tetragonal NpCl4 (neptunium tetrachloride) (I41/amd, #141) by r2SCAN+rVV10 => atomic volume 25.6 Å³ per atom; vs measured: volume = 25.38 Å³/atom (diffraction)
orthorhombic Y2AuSe (Cmcm, #63) by r2SCAN meta-GGA => stiffness coefficient c11 126 GPa, stiffness coefficient c12 32.1 GPa, stiffness coefficient c13 85.4 GPa, stiffness coefficient c22 173 GPa, stiffness coefficient c23 53.8 GPa, stiffness coefficient c33 121 GPa
tetragonal AgInSnTe4 (I-4, #82) by r2SCAN and r2SCAN+rVV10 (remark: signs depend on the cell's orientation) => Pockels coefficient r41 -8.81 pm/V, Pockels coefficient r63 -8.20 pm/V, Pockels coefficient r51 5.40 pm/V, Pockels coefficient r13 4.02 pm/V
hexagonal La3Ni2IrZn3 (P-62m, #189) by r2SCAN meta-GGA => N(EF) with SOC 0.57 per eV per atom, E_coh (SOC) 3.92 eV per atom
tetragonal Sc4SiSe3 (I4/mmm, #139), [100] axis strained uniaxially by +1% by DFT (PBEsol) => frequency of the lowest Γ-point optical mode (negative values denote imaginary frequencies) 93.96 cm⁻¹
trigonal RbLiGeF6 (P312, #149) by r2SCAN+D3(BJ) => calculated lowest direct bandgap 7.250 eV
tetragonal BaSrBiF2 (I4mm, #107) by r2SCAN+rVV10 => hyperbolic bandwidth 1.99 eV, ⟨ε2^inter⟩ (800–2500 nm) 0.05
tetragonal Sc2CuAg (P4/mmm, #123) by r2SCAN meta-GGA => bare Drude plasma energy 5.33 eV, lowest plasmon energy ħω_pl 11.89 eV, plasmonic figure of merit −ε′/ε″ at 633 nm 0.37, percentage of solar radiation absorbed by an opaque slab 41 %, fraction of daylight transmitted by a 10-nm-thick film 54 %, hyperbolic bandwidth 0.00 eV
SnB2TiS6 (R-3), +0.5% biaxial strain in the (0001) plane by DFT-LDA => frequency of the lowest Γ-point optical mode (negative values denote imaginary frequencies) 48.39 cm⁻¹
hexagonal Ca5P3H (P63/mcm, #193), (10-10) slab, top layer P, then Ca, from the bulk band edges by HSE06 hybrid DFT => conduction band minimum below the vacuum level 2.88 eV
glassy S-As-Ge (19 at.% As and 9 at.% Ge, balance S) by r2SCAN with HSE06's shift (remark: a learned potential made the glass) => index of refraction (n) for 1550 nm light 2.230
orthorhombic Hg2BeTe3 (Cmc21, #36), mercury on the tellurium site (Hg_Te), position 4a, x/a = 0, y/b = 0.37, z/c = 0.84 by r2SCAN+rVV10 with HSE06 band edges (remark: further charges may be stable) => transition level (0/+2) above Ev 0.40 eV, transition level (0/+2) below Ec 0.82 eV, transition level (-2/0) above Ev 0.94 eV, transition level (-2/0) below Ec 0.28 eV
Sr6IrN (C2/m) by r2SCAN+rVV10 => energy above the convex hull 93 meV/atom, atomisation energy per atom 3.28 eV per atom, D_calc 4.06 g/cc, formation energy with SOC -0.257 eV per atom
orthorhombic ScCuIn2 (Cmcm, #63) by r2SCAN meta-GGA => average Bader charge of Sc 1.48 e, average Bader charge of Cu -0.74 e, average Bader charge of In -0.37 e
triclinic C32H28N2O6S2 (P-1, #2) by r2SCAN+rVV10 => nearest-neighbour C–H distance 1.08 Å, nearest-neighbour C–O distance 1.21 Å, NN C–C separation 1.37 Å, nearest-neighbour C–N distance 1.37 Å, nearest-neighbour C–S distance 1.71 Å
Zr2PbC (P63/mmc) by r2SCAN meta-GGA => shear modulus 76 GPa, Young's modulus 190 GPa